Computed values

compound & symmetry & functional & remark & result & expt. \\
\hline
HfRu & Fd-3m & r²SCAN & - & largest atomic moment 0.94 μB; magnetisation 0.23 T; size of the spin polarisation at Fermi level 22 %; lead of parallel spins over the best other order 48 meV per magnetic atom & - \\
NiAl3O4(OH)4 & P21 & r2SCAN+U & the magnetic order is undecided & largest atomic moment 1.06 μB; magnetisation 0.10 T; lead of parallel spins over the best other order 0.0 meV per magnetic atom & - \\
Al3 K2 La4 O18 Ta2 W1 & P-3, trigonal & HSE06 & - & largest atomic moment 1.19 μB; magnetisation 0.00 T; lead of parallel spins over the best other order -91 meV per magnetic atom & - \\
N1 Sb1 Ti3 & Pm-3m, cubic & r²SCAN & - & largest atomic moment 0.57 μB; magnetisation 0.46 T; size of the spin polarisation at Fermi level 7 %; lead of parallel spins over the best other order 22.4 meV per magnetic atom & - \\
In7 Na1 Se16 Te4 & I-4, tetragonal & r2SCAN+rVV10 & the magnetic order is undecided & largest atomic moment 0.12 μB; magnetisation 0.03 T; size of the spin polarisation at Fermi level 89 % & - \\
Ge1 Ni2 O6 Pt1 & R3, rhombohedral & r2SCAN+U & - & largest atomic moment 1.68 μB; magnetisation 0.00 T; lead of parallel spins over the best other order -7 meV per magnetic atom & - \\
Fe3Co4 & P4/mmm & r²SCAN & - & largest atomic moment 3.09 μB; magnetisation 2.38 T; size of the spin polarisation at Fermi level 40 %; lead of parallel spins over the best other order 75 meV per magnetic atom & - \\
orthorhombic lanthanum titanium trioxide & Pnma, orthorhombic & r2SCAN+U & - & largest atomic moment 0.65 μB; magnetisation 0.00 T; lead of parallel spins over the best other order -7 meV per magnetic atom & ordered moment = 0.57 μB (for Ti, at a low temperature, by neutron diffraction, on a powder); LaTiO3 (phase not stated): saturation moment per atom = 0.0014 μB (polycrystal, 4.2 K, weak ferromagnet, approximate value) \\
O8 Ta3 V1 & Cmmm, orthorhombic & r²SCAN & - & largest atomic moment 1.97 μB; magnetisation 0.00 T; lead of parallel spins over the best other order -55 meV per magnetic atom & - \\
PdCrSe3 & P3 & r2SCAN+rVV10 & the magnetic order is undecided & largest atomic moment 3.01 μB; magnetisation 0.34 T; size of the spin polarisation at Fermi level 13 %; lead of parallel spins over the best other order 0.0 meV per magnetic atom & - \\
FeN (iron mononitride) & F-43m, cubic & r²SCAN & - & largest atomic moment 3.18 μB; magnetisation 0.00 T; lead of parallel spins over the best other order -261 meV per magnetic atom & - \\
Cl3 Ga1 V1 & R3c, rhombohedral & r2SCAN+rVV10 & - & largest atomic moment 2.43 μB; magnetisation 0.00 T; lead of parallel spins over the best other order -24 meV per magnetic atom & - \\